| composition | volume of the conventional unit cell, experimental |
|---|---|
| Ca3Mn2Si3O12 (Ia-3d, 160 atoms per cell, diffraction) | 1758 Å³, or 10.99 Å³ per atom |
| Cs2NaLaCl6 (elpasolite (cubic K2NaAlF6 type), Fm-3m, 40 atoms per cell, powder X-ray diffraction) | 1328 Å³, or 33.20 Å³ per atom |
| Cs2GaP4H3O14 (P21/c, 48 atoms per cell, diffraction) | 677.3 Å³, or 14.11 Å³ per atom |
| Co4Ta2O9 (P-3c1, Z = 2, powder, 295 K, X-ray diffraction) | 327.8 Å³, or 10.93 Å³ per atom |
| ZrRh3 (Cu3Au-type, Pm-3m, 4 atoms per cell, zirconium-rich limit of homogeneity range) | 60.61 Å³, or 15.15 Å³ per atom |
| TeH10C4S2Br4 (P1, 21 atoms per cell, 120 K, diffraction) | 332 Å³, or 15.81 Å³ per atom |
| TiNi (A2, Pm-3m, Z = 1, probably ordered as B2 type) | 27.27 Å³, or 13.64 Å³ per atom |
| DyNiGe (Pnma, Z = 4, 12 K, neutron powder diffraction) | 207.3 Å³, or 17.28 Å³ per atom |
| U2SbN2 (I4/mmm, 10 atoms per cell, diffraction) | 187 Å³, or 18.70 Å³ per atom |
| DyRhSn (Fe2P type, P-62m, 9 atoms per cell, X-ray diffraction) | 185.1 Å³, or 20.57 Å³ per atom |
| LaCrO3 (orthorhombic perovskite, Pnma, 20 atoms per cell, 300 K, Pnma setting, powder XRD) | 234.6 Å³, or 11.73 Å³ per atom |
| CeNiAl (P-62m, 9 atoms per cell) | 169.4 Å³, or 18.83 Å³ per atom |